Computed values

| Compound | Space group | System | measured | Method | Atomic volume [A^3/atom] |
|---|---|---|---|---|---|
| 1T-SnS₂ | - | -1% biaxial strain parallel to (0001) | - | PBE+D3(BJ) | 22.2 |
| PtOs₂Re₂ | R3̄m, #166 | - | - | r2SCAN meta-GGA | 14.5 |
| Rh₄H₃ | Fd3̄m, #227 | - | - | r2SCAN meta-GGA | 9.2 |
| Li4Tl2BeCl12 | P1 | - | - | r²SCAN+rVV10 | 21.7 |
| AlGa₂Ru₂ | I4/mmm, #139 | - | - | r2SCAN meta-GGA | 13.7 |
| rutile MgF2 | P42/mnm | - | volume = 10.87 Å³/atom (diffraction) | DFT-LDA | 10.4 |
| BGa₂AlN₄ | P4̄2m, #111 | - | - | PET-OMat-S (machine-learned potential) | 9.8 |
| CoThH₈ | Fm3̄m, #225 | - | - | r2SCAN meta-GGA | 6.4 |